At the r2SCAN shifted to the HSE06 gap level, ZnP2S6 in C2/c shows an optical absorption edge at 1 μm⁻¹ (direct transitions only) of 3.32 eV, a calculated absorption onset relative to the band gap of 0.27 eV, an optical absorption edge at 10 μm⁻¹ (direct transitions only) of 3.68 eV, a linear absorption coefficient (direct transitions, 589 nm) of 0.00 per μm and an ideal PCE at 0.5 μm absorber thickness (direct transitions only) of 2.2 %. According to r2SCAN+U, CrInScF6 in C2 has a Curie-Weiss temperature θCW of 0.52 K. According to RS-DDH, ZrCaP2O8 in C2/m has a calculated bandgap energy of 7.11 eV. According to r2SCAN+U, ZnNpF6·3H2O in C2/c has an electron occupation of the 2p subshell per oxygen atom of 5.0, an occupied O 2p band center relative to the valence band maximum of -4.27 eV, an electron occupation of the 1s subshell per hydrogen atom of 0.3, an occupied H 1s band center relative to the valence band maximum of -7.31 eV, an electron occupation of the 2p subshell per fluorine atom of 5.6 and an occupied F 2p band center relative to the valence band maximum of -3.34 eV. According to DFT (r2SCAN), AlAuCu14 in Amm2 has a density of states at the Fermi level of 0.29 per eV per atom. At the DFT (PBEsol) level, monoclinic scandia (remark: without LO-TO splitting) shows a highest optical phonon frequency at Γ of 672 cm^-1. When Sc2O3 (Ia-3) is measured, the highest zone-centre phonon is 669 cm⁻¹ (powder, Raman). At the DFT (r2SCAN) level, hexagonal gadolinium indate (at 600 kelvin) shows a κL,a of 5.6 W/m·K, a b-direction phonon thermal conductivity kph of 5.6 W/m·K and a c-axis phonon thermal conductivity kph of 6.3 W/m·K. According to r2SCAN+rVV10, Dy2BaTe4 in Pnma has a conduction-band density-of-states effective mass of 0.51 m_0, a conduction-band effective DOS at 300 K of 9e+18 cm^-3, an energy separation to the next conduction band of 0.23 eV, an effective hole mass of 0.51 m_0, a mh* (DOS) of 0.81 m_0 and a VB effective density of states at 300 K of 1.8e+19 cm^-3. At the r2SCAN shifted to the HSE06 gap level, Ca2ScAlS5 in Cmc21 shows an optical absorption edge at 1 μm⁻¹ (direct transitions only) of 3.36 eV, a calculated absorption onset relative to the band gap of 0.49 eV, an optical absorption edge at 10 μm⁻¹ (direct transitions only) of 4.15 eV, a linear absorption coefficient (direct transitions, 589 nm) of 0.00 per μm and an ideal PCE at 0.5 μm absorber thickness (direct transitions only) of 1.9 %. At the r2SCAN+rVV10 shifted to the HSE06 gap level, Gd2H2Br3Cl in P3m1 shows a refractive index perpendicular to the c axis at 589 nm of 2.08 and an index of refraction along c at a wavelength of 589 nm of 1.99. At the DFT (r2SCAN) level, Ga2AuPd2 in P4/mbm shows a volume-normalised absorption cross-section of a small spherical particle in water over 400–700 nm of 18 μm²/μm³ and a volume-normalised absorption cross-section of a small spherical particle in water over 700–1350 nm of 6.7 μm²/μm³. At the r2SCAN+rVV10 with HSE06 band edges level, a ZrSeS/PtTeS van der Waals heterostructure shows a conduction-band edge of ZrSeS above that of PtTeS of 0.372 eV.